First-principles data

Compound & Space group & Case & Functional & Remark & Result & measured \\
\hline
molybdenum(110) on top of rutile-structured silica(100) & - & - & r2SCAN+rVV10 & this method failed a lab check: a work of adhesion's change between two substrates & interfacial cleavage energy 0.940 J m-2; work of adhesion (lesser of the work of separation and twice the metal surface energy) 0.938 J m-2; equilibrium contact angle 136 ° & - \\
monoclinic Ca$_{4}$AsP$_{7}$ & Cm & - & DFT-PBEsol & - & DOS within ~0.4 eV of E$_{F}$ 0.186 states/eV per atom; highest Γ-point phonon frequency of the simulation cell 383.2 cm⁻¹ & - \\
Sr3InAlSn2 & Imm2 & - & DFT (r2SCAN) & - & intraband plasma frequency 2.35 eV; Fermi velocity v$_{F}$ (rms) 5.02 ×10⁵ m/s; λ × ρ$_{0}$ 46.4 ×10⁻¹⁶ Ω m²; min. plasma freq. 1.01 eV; max. plasma freq. 2.87 eV; ρ$_{0λ}$ along the best axis 28.3 ×10⁻¹⁶ Ω m² & - \\
tetragonal germanium disulfide & P4$_{2}$/nmc & - & r2SCAN+rVV10 and r2SCAN & - & effective longitudinal optical phonon frequency 36 meV & - \\
amorphous Sb16Te69Se15 & - & - & r2SCAN+rVV10 & a learned potential made the glass & mass density ρ$_{m}$ 5.667 g/cm^3; Young modulus 19.236 GPa; CN_avg 2.437; average bond length 2.818 angstrom; formation energy per atom (E$_{form}$) 0.040 eV per atom & - \\
AuCu3-type PuAl$_{3}$ & - & - & DFT (LDA) & doubtful: the result may have an error that comes from the set-up or the analysis & max. atomic spin moment m$_{s}$ 4.741 Bohr magnetons & - \\
rhombohedral MoTeO$_{6}$ & R$\bar{3}$ & Te vacancy, in equilibrium with the competing phases the host would decompose into & r2SCAN with HSE06 band edges & further charges may be stable & E$_{form}$ at the VBM (q = +2) 4.16 eV; E$_{form}$ at the VBM (q = +1) 5.29 eV; E$_{form}$ at the VBM (q = 0) 5.09 eV; E$_{form}$ at the VBM (q = -1) 6.62 eV; E$_{form}$ at the VBM (q = -2) 7.82 eV; E$_{form}$ at the VBM (q = -3) 10.73 eV & - \\
monoclinic BiMgO$_{3}$ & P2$_{1}$/c & electron carriers & HSE06 + spin-orbit coupling & - & peak thermoelectric power factor per relaxation time at 300 K 12 ×10¹⁰ W/(m K² s); peak thermoelectric power factor per relaxation time at 600 K 33 ×10¹⁰ W/(m K² s); peak thermoelectric power factor per relaxation time at 900 K 51 ×10¹⁰ W/(m K² s) & - \\
Heusler Co$_{2}$HfSn & - & - & DFT (r2SCAN) & - & V/N 15.1 Å³/atom & volume = 15.03 Å³/atom (diffraction) \\
orthorhombic Fr$_{2}$CuAgTiSe$_{4}$ & C222 & - & PET-MAD-S 1.6+D3(BJ) (machine-learned potential) & - & lowest optical-branch frequency at the BZ center (negative for an imaginary mode) 26.00 cm⁻¹ & - \\
monoclinic TiRuO$_{4}$ & P2$_{1}$/c & - & r2SCAN+U & - & V/N 10.6 Å³/atom & - \\
orthorhombic tin disulfide & Pnnm & - & rVV10 & - & V/N 27.2 Å³/atom & - \\